ZrCrSr2O6 (space group #87) by r2SCAN+U => electron eff. mass (ab plane) 0.51 m0
MgNa2F4 (space group #55) by r2SCAN => electron effective mass along the c axis 0.58 m0, me*[100] 0.58 m0, effective electron mass in the b direction 0.60 m0
Fe2NaCl6 (space group #5) by r2SCAN+U+rVV10 => electron effective mass along the c axis 8.0 m0
Cd3O2F2 (space group P21/c) by r2SCAN => electron mass 2° off the a-axis 0.25 m0, effective electron mass in the b direction 0.29 m0, me* (2° from c*) 0.32 m0
KHg2CoO4 (space group I222) by r2SCAN+U => me*[100] 0.54 m0, effective electron mass in the b direction 1.0 m0, electron effective mass along the c axis 1.1 m0
Ca6NiN5 (space group P63/mcm) by r2SCAN => electron eff. mass (ab plane) 3.1 m0, electron effective mass along the c axis 10 m0
AgSbSe2F6 (space group #15) by r2SCAN => effective electron mass at 2° to the c direction 1.0 m0, conduction-band effective mass 2° off the bc-plane normal 2.8 m0, effective electron mass in the b direction 3.3 m0
Fe3NbV2P6O24 (space group #146) by r2SCAN+U => electron eff. mass (ab plane) 18 m0, electron effective mass along the c axis 4.6 m0
TaCr3Ag2S8 (space group #166) by r2SCAN => electron eff. mass (ab plane) 0.34 m0, electron effective mass along the c axis 0.91 m0
Co2HTeO6 (space group #1) by r2SCAN+U => electron effective mass at 18° from [01−1] 6.0 m0, electron mass 3° off the a-axis 9.0 m0, electron effective mass at 14° from [1−1−1] 10 m0
LiTaO3 (space group Pnma) by r2SCAN => effective electron mass in the b direction 0.55 m0, me*[100] 0.80 m0, electron effective mass along the c axis 0.87 m0
Ac2ErTbO6 (space group #14) by r2SCAN => me* (2° from c*) 0.35 m0, effective electron mass in the b direction 0.37 m0, electron mass 2° off the a-axis 0.38 m0
CuIn5S8 (space group C2) by r2SCAN => electron effective mass at 10° from [101] 0.19 m0, electron effective mass at 10° from [10−1] 0.20 m0, effective electron mass in the b direction 0.22 m0; vs measured: CuIn5S8 (alloy, Fd-3m): electron mass 0.2 m_e (fit to temperature-dependent Hall data)
Al4CaSrO8 (space group #44) by r2SCAN => effective electron mass in the b direction 0.41 m0, electron effective mass along the c axis 0.43 m0, me*[100] 0.45 m0
TcI2F2 (space group Immm) by r2SCAN+rVV10 => me*[100] 0.72 m0, electron effective mass along the c axis 4.1 m0, effective electron mass in the b direction 13 m0
Fe2As3P (space group Pm) by r2SCAN => conduction-band effective mass 3° off the bc-plane normal 1.0 m0, effective electron mass in the b direction 1.1 m0, effective electron mass at 3° to the c direction 2.9 m0